Calculated properties

| compound | space group | system | functional | remark | result | observed |
|---|---|---|---|---|---|---|
| AlBa₃As₃ | Cmce, orthorhombic | - | hybrid DFT (HSE06) | - | computed Eg^dir 1.29 eV; computed Eg (with SOC) 1.22 eV | - |
| NaCdAlCl6 | P312 | - | hybrid DFT (HSE06) | - | computed Eg^dir 5.74 eV; computed Eg (with SOC) 5.62 eV | - |
| cubic BaZrO3 | Pm-3m | on the r2SCAN structure | G₀W₀@r2SCAN | - | computed Eg^dir 5.47 eV | smallest direct gap = 5.3 eV (cubic perovskite, Γ-Γ) |
| PtNa₂S₂ | Cmc2₁, orthorhombic | - | HSE06+D3 | - | computed Eg^dir 2.86 eV; calculated density 5.44 g/cm^3; formation energy with respect to competing phases -30 meV per atom | - |
| CASN | Cc, monoclinic | geometry: r2SCAN | DD-r2SCANH | - | computed Eg^dir 5.62 eV | CaAlSiN3 (Cmc21): optical gap = 5.3 eV (powder, absorption edge, approximate, diffuse reflection) |
| wurtzite AlN | P63mc | on the r2SCAN structure | G₀W₀@r2SCAN | - | computed Eg^dir 6.40 eV | band gap = 6.2 eV (wurtzite, 298 K) |
| silver carbonate | C2/c, monoclinic | - | hybrid DFT (HSE06) | - | computed Eg^dir 2.99 eV; computed Eg (with SOC) 2.09 eV | Ag2CO3 (monoclinic, P21/m): band gap = 2.5 eV |
| NiZn₂Na₃F₉ | P3̄m1, trigonal | - | hybrid DFT (HSE06) | - | computed Eg^dir 5.59 eV | - |
| CsNiPO₄·6H₂O | F4̄3m, cubic | - | hybrid DFT (HSE06) | - | computed Eg^dir 6.48 eV | - |
| herzenbergite (tin monosulfide) | - | - | B3LYP | - | computed Eg^dir 2.67 eV | smallest direct gap = 1.28 eV (orthorhombic puckered-layer (Pmcn), 300 K, polarized reflection/transmission) |
| ordered Ba₀.₅Ca₂.₅As₂ | C2/m, monoclinic | - | hybrid DFT (HSE06) | - | computed Eg^dir 1.36 eV; computed Eg (with SOC) 1.29 eV | - |
| SrBiCuS3 | Cmcm | - | hybrid DFT (HSE06) | - | computed Eg^dir 2.41 eV; computed Eg (with SOC) 1.49 eV; computed spin-orbit-corrected direct band-gap energy 1.78 eV | - |
| K2ZnSn2Se6 | P4/ncc | - | HSE06, corrected for spin-orbit coupling | - | computed Eg^dir 2.53 eV | - |
| SrRbBr₃ | Pnma, orthorhombic | - | hybrid DFT (HSE06) | - | computed Eg^dir 5.73 eV | - |
| zinc-blende calcium sulfide | - | - | vdW-DF3-opt2 | - | computed Eg^dir 3.68 eV | CaS (phase not stated): smallest direct gap = 5.34 eV (2 K, at X) |
| HgZrTeO6 | P-31c | - | DFT (r2SCAN) | - | computed Eg^dir 2.12 eV; computed Eg (with SOC) 1.82 eV | - |
| NaLiPtF6 | P-31c | - | hybrid DFT (HSE06) | - | computed Eg^dir 4.88 eV; computed Eg (with SOC) 4.70 eV; computed spin-orbit-corrected direct band-gap energy 4.71 eV | - |
| Nd₂(C₃H₂O₆)₃·6H₂O | R32, rhombohedral | - | hybrid DFT (HSE06) | 4f levels left out | computed Eg^dir 5.85 eV | - |
| CaMnS₂O₈ | C2/m, monoclinic | - | hybrid DFT (HSE06) | - | computed Eg^dir 6.21 eV | - |
| Cd3BeTe4 | I-42m | - | hybrid DFT (HSE06) | - | computed Eg^dir 2.07 eV; computed Eg (with SOC) 1.77 eV; computed spin-orbit-corrected direct band-gap energy 1.77 eV | - |
| C12H15ClN4O7 | P-1 | - | hybrid DFT (HSE06) | - | computed Eg^dir 2.28 eV; computed Eg (with SOC) 2.29 eV | - |
| YBO₂Te | Cmc2₁, orthorhombic | - | GW (G₀W₀@r2SCAN) | - | computed Eg^dir 3.56 eV; QP weight at the VBM 0.79; QP weight at the CBM 0.79; computed Eg (with SOC) 2.87 eV; computed spin-orbit-corrected direct band-gap energy 3.49 eV | - |
| ScMg₂PN₄ | Pmn2₁, orthorhombic | - | hybrid DFT (HSE06) | - | computed Eg^dir 4.06 eV; computed Eg (with SOC) 4.03 eV | - |
| ordered Hg₀.₅Zn₀.₅Se | Pmn2₁, orthorhombic | - | hybrid DFT (HSE06) | - | computed Eg^dir 0.87 eV; computed Eg (with SOC) 0.78 eV; computed spin-orbit-corrected direct band-gap energy 0.78 eV | - |